Calculated properties

1. HfPdPb in F-43m, #216: LDA (remark: without LO-TO splitting) top zone-centre optical mode 185 cm-1
2. T2-MgAl2C2 in P-3m1, #164, conduction electrons: r2SCAN + SOC Seebeck coefficient S at T = 300 K and doping concentration 1e+18 cm⁻³ -524 μV/K, Seebeck coefficient S at T = 300 K and doping concentration 1e+19 cm⁻³ -328 μV/K, Seebeck coefficient S at T = 300 K and doping concentration 1e+20 cm⁻³ -149 μV/K, Seebeck coefficient S at T = 300 K and doping concentration 1e+21 cm⁻³ -42 μV/K
3. CsK2(10-11) in P63/mmc, #194, terminated by Cs over Cs and K: r²SCAN work function 2.02 eV
4. AgAlSe2 in Amm2, #38: r²SCAN near-Fermi-level density of states (DOS, window half-width ≈ 0.4 eV) 0.133 states/eV per atom
5. ordered Ge0.5Si0.5Se2(110) in I-4, #82: r²SCAN surface energy γ 0.40 J/m²
6. LiMgSeI in R3m: GW (G₀W₀@PBE) theoretical VBM–CBM gap 4.71 eV
7. K3Bi2PaO9 in P-3m1, #164: r²SCAN theoretical spin-orbit-corrected direct band-gap energy 0.30 eV
8. HfPdAgIn in F-43m, #216: r²SCAN wavelength of the dip in reflectivity 460 nm, reflectivity at the dip wavelength 36 %
9. Gd3Pt2AuIn3 in P-62m, on the lattice of La3Pt2AuIn3: GGA-PBEsol near-Fermi-level density of states (DOS, window half-width ≈ 0.2 eV) 0.730 states/eV per atom, spin polarization near E_F -12.85 %, max. atomic spin moment m_s 7.005 Bohr magnetons
10. Ca4Au6In2AlGa7 in I-42m, #121: PET-OMat-S (machine-learned potential) S-wave velocity of the polycrystalline material 1.447 km s⁻¹, elastic Debye temperature θ_D 175.1 K
11. rock-salt YTe: r2SCAN+rVV10 elastic shear modulus 25.9 GPa, Young's modulus E 69.0 GPa, lateral contraction ratio ν 0.33, density ρ 6.22 g/cm³, bulk modulus under hydrostatic loading 69.0 GPa, elastic anisotropy index Aᵁ 7.9 [measured: bulk modulus = 67 GPa (powder, high-pressure energy-dispersive XRD)]
12. La10Sn3Sb3 in P-62m: r²SCAN V_zz(Sn) 7.19 ×10²¹ V/m², EFG asymmetry (Sn) 0.63, V_zz(Sb) 6.67 ×10²¹ V/m², EFG asymmetry (Sb) 0.37, unsigned quadrupole coupling constant (QCC) of Sb 87.6 MHz, highest Sb NQR frequency 25.6 MHz
13. CuHgTe2 in I-42d, (100) surface: r2SCAN+rVV10 work function 4.98 eV
14. (C8H14N2)Br2 in P-1, #2: r2SCAN+rVV10 C 2p orbital occupancy per atom 2.9, VBM-referenced center of mass of the occupied C 2p partial DOS -4.68 eV, H 1s orbital occupancy per atom 0.6, VBM-referenced center of mass of the occupied H 1s partial DOS -6.07 eV, N 2p orbital occupancy per atom 3.9, VBM-referenced center of mass of the occupied N 2p partial DOS -7.68 eV
15. Ni2RhPt8 in C2/m, #12: r²SCAN plasma energy 4.31 eV, √⟨v_F²⟩ 3.15 ×10⁵ m/s, electrical resistivity times electron MFP 9.66 ×10⁻¹⁶ Ω m², smallest intraband plasma frequency 3.87 eV, Drude plasma energy (maximum over directions) 4.71 eV, ρλ product along the best axis 7.90 ×10⁻¹⁶ Ω m²
16. Sr2GeO4 in Fddd, #70, Sr(i): r2SCAN with HSE06 band edges (remark: further charges may be stable) number of singly occupied orbitals in the +2 charge state 0.00, number of singly occupied orbitals in the +1 charge state 1
17. γ-Cd(OH)2: r²SCAN elastic constant C46 0.8 GPa
18. Mg2ZnSn5O8 in Pmm2: HSE orientationally averaged effective hole mass (harmonic average) 1.594 m0
19. amorphous germanium-silicon-selenium (46 at.% Ge, 17 at.% Si and 37 at.% Se): r2SCAN with HSE06's shift (remark: a learned potential made the glass) refractive index n at λ = 1550 nm 3.770
20. Ag3Mn3VSe8 in R-3m, #166: r²SCAN minimum V–Se interatomic distance 2.56 Å, minimum Mn–Se interatomic distance 2.59 Å, minimum Ag–Se interatomic distance 2.81 Å
21. Pt2GeO6 in C2/m, #12: r2SCAN+rVV10 phonon free energy F_ph(50 K) 79 meV/atom, phonon free energy F_ph(100 K) 78 meV/atom, phonon free energy F_ph(200 K) 71 meV/atom, phonon free energy F_ph(298 K) 59 meV/atom, phonon free energy F_ph(600 K) -14 meV/atom, phonon free energy F_ph(1000 K) -163 meV/atom
22. Hf2AlN(11-20) in R-3m, #166, 4.7 Å film: GGA-PBEsol work function 3.58 eV
23. Y2Mn2B2C in C2/m, #12: r²SCAN Mn local moment 1.62 Bohr magnetons, B local moment -0.15 Bohr magnetons, C local moment -0.17 Bohr magnetons
24. BaCu2O2 (001)/BaTe3 (001) interface: r2SCAN+rVV10 separation work 1.03 J/m², minimum interfacial distance 2.12 Å, potential step due to the interface dipole -1.86 eV
25. MgMnO3 ilmenite: r2SCAN+U elastic shear modulus 103 GPa, Young's modulus E 260 GPa
26. Mg2HfV2O6 in Pnma, #62: r2SCAN+U density ρ 5.98 g/cm³, energy above the convex hull of competing phases 64 meV/atom
27. RbCrCl3 in C2/c: r2SCAN+U+rVV10 elastic constant C11 37.0 GPa, elastic constant C12 12.5 GPa, elastic constant C13 10.0 GPa, elastic constant C22 39.5 GPa, elastic constant C23 9.4 GPa, elastic constant C33 43.2 GPa
28. LaY6Sc in P4/mmm, #123: r²SCAN minimum Y–Sc interatomic distance 3.53 Å, shortest Y–Y distance 3.53 Å, minimum La–Y interatomic distance 3.60 Å
29. ScPtGe in Pnma, #62: r²SCAN unsigned quadrupole coupling constant (QCC) of Ge 33.3 MHz, highest Ge NQR frequency 5.52 MHz
30. HfW2O8 in P-3m1, #164: PET-OMat-S+D3(BJ) (machine-learned potential) lowest zone-center optical phonon frequency (negative if imaginary) 39.36 cm-1
31. tetragonal zircon BiVO4, Si(V): r2SCAN with HSE06 band edges (remark: further charges may be stable) 300 K emission peak width (FWHM) for capture of a CBM electron by the 0 charge state 0.73 eV
32. LuZr3In2 in P-3m1, #164, on the lattice of HfZr3In2: r2SCAN-L near-Fermi-level density of states (DOS, window half-width ≈ 0.2 eV) 0.911 states/eV per atom